Calculations on Mg3Te2Se in #36 (temperature: 300) with r2SCAN+rVV10 yield a lattice thermal conductivity along c at 300 K by the Boltzmann equation in r2SCAN of 8.78 W/(m K).
Calculations on CdAsP in #24 (temperature: 300) with DFT (r2SCAN) yield a lattice thermal conductivity along c at 300 K by the Boltzmann equation in r2SCAN of 5.59 W/(m K).
Calculations on AcHO in #166 (temperature: 300) with DFT (r2SCAN) yield a lattice thermal conductivity along c at 300 K by the Boltzmann equation in r2SCAN of 12.29 W/(m K).
Calculations on MoWS4 in #59 (temperature: 300) with r2SCAN+rVV10 yield a lattice thermal conductivity along c at 300 K by the Boltzmann equation in r2SCAN of 73.20 W/(m K).
Calculations on HfSiO4 (hafnium silicate) in #141 (temperature: 300) with DFT (r2SCAN) yield a lattice thermal conductivity along c at 300 K by the Boltzmann equation in r2SCAN of 22.23 W/(m K) and a ratio of the lattice thermal conductivity to the linear expansion at 300 K in r2SCAN of 7.23 MW/m. Experiment gives it a thermal conductivity of 13.3 W/(m K) (polycrystal, 97.6% dense, 303 K, laser flash and hot disk).